DFT results

| formula | symmetry | case | method | remark | result | expt. |
|---|---|---|---|---|---|---|
| monoclinic InAsS | #11 | ε_[100] = +2.4%, uniaxial | DFT (PBEsol) | doubtful: differences from other cells or methods may come from unequal k-meshes, smearings or other settings | lowest q = 0 optical phonon frequency ν_opt (minus sign if imaginary) 27.75 cm⁻¹ | - |
| Sc4As3Te | Cmmm | - | DFT (r2SCAN) | - | DOS at EF with SOC 0.27 per eV per atom | - |
| monoclinic SnMnCu2Te2Se2 | #5 | - | r2SCAN+rVV10 | - | magnetic moment per atom 0.00 μ_B/atom | - |
| Sn2MnSe3S3 | Cm | +1.5% biaxial strain in the (001) plane | r2SCAN+rVV10 | - | d_max from Se to its first coordination shell 2.677 Å | - |
| monoclinic TaCl3 | #12 | - | vdW-DF2 | - | cell volume per atom 25.2 Å³ per atom | TaCl3 (Fd-3m): volume 41.17 Å³/atom (diffraction) |
| PtSi/SiGe (100) | - | - | DFT (r2SCAN) | - | interfacial energy per unit area (γ_int) 0.881 J/m2 | - |
| hexagonal Ru6Li2NaO12 | #174 | - | hybrid DFT (HSE06) | - | calculated band gap 0.00 eV | - |
| Sr3Pd3Cu2 | Cmcm | - | DFT (r2SCAN) | - | cell volume per atom 22.8 Å³ per atom | - |
| NbGe2 | Cmcm | - | DFT (r2SCAN) | - | cell volume per atom 16.8 Å³ per atom | - |
| MnVBr4 | P2/m | - | r2SCAN+U+rVV10 | - | me* along a 3.4 mₑ; electron effective mass along [010] 7.0 mₑ; me*[001] 25 mₑ | - |
| SrAu4Zn2Al | R-3m | - | DFT (r2SCAN) | - | bulk resistivity times mean free path along the axis where the product is largest 26.3 ×10⁻¹⁶ Ω m² | - |
| orthorhombic NiYCa | #63 | - | DFT (r2SCAN) | - | formation enthalpy -0.22 eV atom⁻¹ | - |